DFT results

SevenNet-0 (machine-learned potential) predicts that C$_{2}$F$_{6}$S [P2$_{1}$/m] (remark: doubtful: it includes the strain energy of another functional's geometry) has an enthalpy of formation of -1.04 eV atom⁻¹. In the lab, RbLaS2 (R-3m) shows a band gap of 3.84 eV (doped, band edge in photoluminescence excitation). HSE06 predicts that rhombohedral RbLaS₂ [No. 166] has a calculated E$_{g}$ (direct) of 3.74 eV and a calculated E$_{g}$^SOC of 3.43 eV. HSE06 gives a (110)-oriented cubic K$_{2}$Sn$_{2}$O$_{3}$ surface (terminated by a half-occupied layer of K$_{2}$Sn$_{2}$, with O beneath, from the bulk band edges) a surface ionization potential of 2.07 eV. r2SCAN predicts that Ag3TeS [R-3] has a plasma frequency ω$_{p}$ of 1.85 eV, a root-mean-square Fermi velocity of 2.16 ×10⁵ m/s, a λ × ρ$_{0}$ of 36.5 ×10⁻¹⁶ Ω m², a lowest Drude plasma frequency of 1.67 eV, a ħω_p (max) of 2.17 eV and an electrical resistivity times electron mean free path (ρ·λ) for transport along the best axis of 29.4 ×10⁻¹⁶ Ω m². r2SCAN+rVV10 and r2SCAN predicts that Ca$_{5}$Bi$_{3}$F [I4/mcm] has an average LO phonon energy of 20 meV. r2SCAN+rVV10 gives non-crystalline Sb$_{29}$Te$_{71}$ (remark: a learned potential made the glass; this method failed its lab check; its conductivities tend to be low) an Allen–Feldman (AF) thermal conductivity at T = 300 K of 0.156 W/m·K and a thermal diffusivity at 300 K of 0.137 mm²/s. Measurements on InP (Fm-3m) find a bulk modulus of 130 GPa (6-coordinate, high-pressure phase). r2SCAN gives B1 indium phosphide a B$_{0}$ of 85 GPa. r2SCAN predicts that Sr$_{2}$Ni$_{4}$Sn$_{3}$Ge [P$\bar{4}$m2] has an enthalpy of formation of -0.39 eV atom⁻¹. r2SCAN+U predicts that V7O13 [P-1] has a mass per unit volume of 4.66 g/cc. r2SCAN+rVV10 gives C$_{10}$H$_{24}$N$_{2}$O$_{4}$ [C2/m] a C 2p orbital occupancy per atom of 2.8, a C 2p-band center vs. VBM (occupied states) of -4.57 eV, a H 1s orbital occupancy per atom of 0.6, a H 1s-band center vs. VBM (occupied states) of -5.03 eV, an O 2p orbital occupancy per atom of 4.7 and an O 2p-band center vs. VBM (occupied states) of -2.85 eV. r2SCAN gives PdAgZn$_{2}$ [P4/mmm] a zinc electric field gradient (V$_{zz}$) of 0.16 ×10²¹ V/m², an EFG asymmetry parameter η at the Zn site of 0.00, a magnitude of C$_{Q}$(Zn) of 0.474 MHz and a maximum zinc nuclear quadrupole resonance (NQR) frequency of 0.142 MHz. HSE06 predicts that CdIn$_{2}$GeN$_{4}$ [I$\bar{4}$2m] has a calculated E$_{g}$ (direct) of 1.19 eV and a calculated E$_{g}$^SOC of 1.19 eV. PBEsol gives a (010)-oriented Zn$_{5}$S$_{3}$Se$_{2}$ surface [Imm2] (9.7 Å thin film) a conduction band minimum below the vacuum level of 3.76 eV. HSE06 gives strontium nickel niobate (Sr$_{3}$NiNb$_{2}$O$_{9}$) [P$\bar{3}$m1] a maximum absolute local magnetic moment on Ni (atomic-sphere integration) of 1.72 μB. PET-OMAD-S (machine-learned potential) predicts that Ga$_{2}$AsSb [P3m1] (under 8 GPa) (remark: without LO-TO splitting) has a highest optical phonon frequency at Γ of 286 cm^-1. r2SCAN predicts that KHg$_{4}$Bi$_{2}$As [P4/mmm] (remark: doubtful: it relaxed to a cell whose proportions differ from the given one's by over 8%) has an average DOS within approximately ±0.4 eV of the Fermi level of 0.497 states/eV per atom and an enthalpy of mixing ΔH$_{mix}$ from the P4/mmm end members KHg$_{4}$Bi$_{3}$ and KHg$_{4}$As$_{3}$ of 54.10 meV per atom. r2SCAN+rVV10 predicts that high-pressure monoclinic niobium trisulfide has an atomic volume of 18.9 Å3/atom. r2SCAN gives V$_{3}$CrC$_{4}$ [Pm$\bar{3}$m] an enthalpy of formation of -0.38 eV atom⁻¹. r2SCAN+SOC predicts that Sr$_{2}$NCl$_{3}$ [C2/m] has a spin-orbit-induced spin splitting in the valence band of 0.00 meV, a valence-band linear Rashba/Dresselhaus spin-splitting coefficient of 0.00 eV Å, a spin splitting of the conduction band of 0.00 meV and a spin-splitting parameter α of the conduction band of 0.00 eV Å. HSE06 predicts that the neutral point defect In$_{Ga}$ in In$_{3}$GaP$_{2}$Sb$_{2}$ [R3m] (cell size N$_{atoms}$ = 32) has an average DOS within approximately ±0.4 eV of the Fermi level of 0.025 states/eV per atom. r2SCAN predicts that Ta$_{2}$V$_{3}$Cu [R$\bar{3}$m] has an average DOS within approximately ±0.2 eV of the Fermi level of 1.118 states/eV per atom. r2SCAN predicts that Mg$_{4}$Au [I4/m] has a reflectance dip wavelength of 650 nm and a reflectance at the local minimum of the reflection spectrum of 81 %. r2SCAN predicts that MgPt$_{3}$Sn$_{5}$ [C2/c] has a minimum platinum–tin bond distance d$_{min}$ of 2.73 Å and a minimum magnesium–platinum bond distance d$_{min}$ of 2.79 Å. r2SCAN predicts that Sc$_{3}$HfIr$_{12}$ [P4/mmm] has a reflectance dip wavelength of 440 nm and a reflectance at the local minimum of the reflection spectrum of 42 %. r2SCAN+rVV10 gives a (01$\bar{1}$8)-oriented Mg$_{3}$VS$_{4}$ surface [R$\bar{3}$m] a surface ionization potential of 4.00 eV. PBEsol gives AgPdP [F$\bar{4}$3m] an average DOS within approximately ±0.2 eV of the Fermi level of 0.531 states/eV per atom, an average Fermi velocity of 7.377 10⁵ m/s, an arithmetic mean of the Voigt and Reuss shear moduli of 36.06 GPa, a Hill-averaged Young's modulus of 99.50 GPa, a c$_{11}$ of 194.5 GPa and a c$_{12}$ of 109.2 GPa. r2SCAN with HSE06 band edges predicts that the point defect H$_{i}$ in Ba$_{2}$SrWO$_{6}$ [R$\bar{3}$] has a (+/0) CTL above the VBM of 3.90 eV and a (+/0) CTL below the CBM of 0.54 eV. r2SCAN+rVV10 predicts that Na$_{2}$Tl$_{2}$P$_{2}$S$_{6}$ [C2/m] has an average electron effective mass of 0.51 mₑ. HSE06 gives MgV3O6 [P1] a maximum absolute local magnetic moment on V (atomic-sphere integration) of 1.46 μB. MS2 gives Sc3CuZnCd2Si2 [Amm2] (remark: doubtful: it includes the strain energy of another functional's geometry) an enthalpy of mixing ΔH$_{mix}$ from the P$\bar{6}$2m end members Sc$_{3}$CuZn$_{3}$Si$_{2}$ and Sc$_{3}$CuCd$_{3}$Si$_{2}$ of 4.042 meV per atom. HSE06 predicts that K$_{2}$GaAlSn$_{4}$ [P2$_{1}$] has a calculated E$_{g}$ (direct) of 1.19 eV. r2SCAN with HSE06 band edges gives the point defect Si$_{Ga}$ in strontium lanthanum gallate (SrLaGaO$_{4}$) [I4mm] (remark: further charges may be stable) a (+/0) CTL above the VBM of 4.77 eV and a (+/0) CTL below the CBM of 0.01 eV.